- Nb3Ru (space group Fm-3m), at 5 GPa: AM05 frequency of the lowest Γ-point optical mode (negative values denote imaginary frequencies) 205.2 cm⁻¹
- Hg2PCl2 (space group C2/m), Hg-site Cu (Cu_Hg) (next to 1 Cl and 1 P), 1 of 12 replaced: hybrid DFT (HSE06) (remark: doubtful) theoretical largest energy gap near the Fermi level 1.517 eV
- LaAu2Ga2 (space group I4/mmm): DFT (r2SCAN) free-carrier plasma frequency 5.26 eV, square root of the mean-square Fermi velocity 7.27 ×10⁵ m/s, product of electrical resistivity ρ and carrier mean free path λ 13.8 ×10⁻¹⁶ Ω m², lowest Drude plasma frequency 3.90 eV, max. plasma freq. 5.82 eV, ρ × λ (best axis) 11.3 ×10⁻¹⁶ Ω m²
- gamma-copper(II) pyrovanadate: DFT (r2SCAN) Cu rms displacement from equilibrium along a, ⟨u_a²⟩^(1/2), at 298 K 0.088 angstrom, root-mean-square displacement of copper atoms along b at 298 K 0.102 angstrom, Cu c-axis RMS displacement at 298 K 0.097 angstrom, V rms displacement from equilibrium along a, ⟨u_a²⟩^(1/2), at 298 K 0.079 angstrom, root-mean-square displacement of vanadium atoms along b at 298 K 0.080 angstrom, V c-axis RMS displacement at 298 K 0.078 angstrom
- beta′-AgZn (space group Pm-3m): DFT (r2SCAN) absorptive part of the interband relative permittivity at 3 eV 11, absorptive part of the interband relative permittivity at 5 eV 3.1
- ZrOs on ZnO(0001): DFT (r2SCAN) interfacial energy -1.03 J m-2
- Hf3Pd4P4 (space group Pm): hybrid DFT (HSE06) theoretical SOC-corrected band gap 0.00 eV
- Ba2Pd4Zn3Sn (space group P-4m2): DFT (r2SCAN) D(E_F) 0.50 per eV per atom
- Ca6PdO8 (space group Fm-3m), absolute temperature 300 K: DFT (r2SCAN) lattice thermal conductivity 12 W/mK, isotopically pure lattice thermal conductivity 13 W/mK, κ_ph with boundary scattering for 100 nm grains 7.1 W/mK, phonon thermal diffusivity D_ph 5.1 mm²/s, isochoric volumetric heat capacity 2.41 MJ/(m³ K), anharmonic linewidth/frequency (heat-capacity-weighted, %) 1.3
- Na2AgPbCl8 (space group P-1): r2SCAN+rVV10 average volume per atom 25.5 Å³ per atom
- hafnium tantalum oxide glass (Ta/(Hf+Ta) = 0.27): r2SCAN with HSE06's shift (remark: a learned potential made the glass) theoretical Tauc gap energy E_T 4.828 eV, RI at 633 nm 2.144
- Zr6TaRh5 (space group Immm): DFT (r2SCAN) formation energy from the elements -0.65 eV atom⁻¹
- K3Ac3US8 (space group R-3m): r2SCAN+rVV10 spacing between the uppermost valence band and the next one of like spin 0.06 eV
- Ba2RhGe (space group R3m): DFT (r2SCAN) G 5 GPa, elastic modulus 14 GPa
- V12MoGe3 (space group Pmmm): DFT (r2SCAN) free-carrier plasma frequency 2.22 eV, square root of the mean-square Fermi velocity 1.60 ×10⁵ m/s, product of electrical resistivity ρ and carrier mean free path λ 17.4 ×10⁻¹⁶ Ω m², lowest Drude plasma frequency 2.07 eV, max. plasma freq. 2.43 eV, ρ × λ (best axis) 15.7 ×10⁻¹⁶ Ω m²
- Sc2ZnIn5 (space group Amm2): DFT (r2SCAN) scandium 3d density of states at the Fermi energy per eV per scandium atom 0.76, zinc 3d density of states at the Fermi energy per eV per zinc atom 0.008, indium 5s density of states at the Fermi energy per eV per indium atom 0.068, indium 5p density of states at the Fermi energy per eV per indium atom 0.23
- Lu(SeO3)F (space group P21/m): DFT (r2SCAN) conduction-band Fröhlich electron–phonon coupling constant 4.84, e⁻ polaron binding energy 265 meV, valence-band Fröhlich constant 6.69, average ħω_LO 51 meV
- Li4HF3 (space group Pm-3m), uniaxially strained by +1.5% along [111]: WC electron effective mass 1.19 m_e
- C4H8ClCuOS (space group P21/c): r2SCAN+rVV10 C46 -4.0 GPa
- CsCaH2F (space group P4/mmm): DFT (r2SCAN) theoretical smallest direct gap 3.545 eV
- Sc5NiGa2 (space group Pbam): DFT (r2SCAN) Ga 4p orbital occupancy per atom 2.8, band center ε_4p − E_F of occupied Ga states -1.89 eV
- tantalum(110)/Ru2Si(010) interface: r2SCAN+rVV10 ideal work of separation 5.39 J m-2, shortest interfacial contact distance 2.48 angstrom, contact potential difference Φ(Ta) − Φ(Ru2Si) 0.23 eV
- V2O3F3 (space group P1): r2SCAN+U Pugh's ratio B/G 0.70, longitudinal acoustic velocity 5.25 km/s, transverse acoustic velocity 3.68 km/s, average speed of sound 3.99 km/s, Debye temperature (Θ_D) 514 K, minimum lattice thermal conductivity 1.3 W/mK
- ilmenite-type MgGeO3 (space group R-3): DFT (LDA) theoretical smallest direct gap 4.228 eV; vs expt.: MgGeO3 (Pbca): optical gap 5.68 eV (polycrystal, 295 K, diffuse reflectance)